[experimental] FeH14C6NCl2O5 (P-1, Z = 2, 100 K, diffraction): volume of the unit cell = 625.3 Å³, or 10.78 Å³ per atom
[experimental] CdIn2S4 (spinel, Fd-3m, Z = 8): volume of the unit cell = 1281 Å³, or 22.87 Å³ per atom
[experimental] Sb2Te (trigonal, P-3m1, 9 atoms per cell): volume of the unit cell = 279.3 Å³, or 31.03 Å³ per atom
[experimental] KCl (Fm-3m, Z = 4, diffraction calibration standard): volume of the unit cell = 249.1 Å³, or 31.14 Å³ per atom
[experimental] Cu10Sn3 (P63/m, Z = 2, diffraction): volume of the unit cell = 364.5 Å³, or 14.02 Å³ per atom
[experimental] KSn (I41/acd, 64 atoms per cell, 295 K, diffraction): volume of the unit cell = 2427 Å³, or 37.93 Å³ per atom
[experimental] VBiO4 (Pbcn, 24 atoms per cell, diffraction): volume of the unit cell = 323.1 Å³, or 13.46 Å³ per atom
[experimental] HgTm (CsCl type, Pm-3m, 2 atoms per cell, 298 K): volume of the unit cell = 47.91 Å³, or 23.96 Å³ per atom